Simulation summary

At the DFT-r2SCAN level, YCuTe2 [Pnma] shows a V/N of 28.4 A^3/atom. At the rigid-ion Morse (force field) level, delafossite copper aluminum dioxide [R-3m] (+1% biaxial strain parallel to (0001)) (remark: without LO-TO splitting) shows a top zone-centre optical mode of 934 cm-1. In the lab, unstrained CuAlO2 (delafossite, R-3m) shows a highest zone-centre phonon of 767 cm⁻¹ (powder, Raman spectroscopy). At the DFT-r2SCAN level, ScNbO4 (scandium orthoniobate) [P-1] shows a V/N of 11.0 A^3/atom. At the DFT-r2SCAN level, RbKWO4 [C2/m] shows a calculated band gap Eg of 5.23 eV. According to PBEsol on HSE06 bands + SOC, AlBP2 [R3m] (uniaxially strained by +1.6% along [0001]) has an average electron mobility perpendicular to the stress at 300 K of 303.4 cm² V⁻¹ s⁻¹. At the DFT-PBE level, ordered In0.5Al0.5N [R-3m] shows a static relative permittivity of 32.5. According to HSE06 (with PBE's spin-orbit coupling added), Cu3In3Te4I4 [P-4] (gap: HSE06, wavelength: 589, thickness: 500) has a calculated difference between the minimum direct and fundamental band gaps including spin–orbit coupling of 0.00 eV. At the DFT-PBEsol level, KTlO2 [R-3m] shows a formation energy per atom of -1.13 eV per atom.